First-principles data

Q: What does r2SCAN+U give for Co-1212 (Sr2YCu2CoO7) (remark: One compound that might be among its lowest competing phases, Cu3Co21O32 (from the Materials Project, space group R3m, with 56 atoms in its primitive cell), went uncalculated, so the energy above the hull may be too low)?
A: The ΔE_hull is 9 meV atom⁻¹.

Q: What does r2SCAN+rVV10 give for B2H6 in P21/c?
A: The ΔE_hull is 14 meV atom⁻¹, the cohesion energy is 3.37 eV atom⁻¹ and the mass per unit volume is 0.66 g/cm³.
Experimentally, B2H6 (phase not stated) has a density of 0.577 g/cm³ (90 K, solid diborane).

Q: What does r2SCAN+U give for Cu(VO)2(PO4)2 in P21/c?
A: The ΔE_hull is 0.0 meV atom⁻¹ and the mass per unit volume is 3.76 g/cm³.

Task: estimate the r2SCAN+U result for CsPuMo2O8 in P-3m1, No. 164.
Answer: ΔE_hull 37 meV atom⁻¹ and mass per unit volume 4.37 g/cm³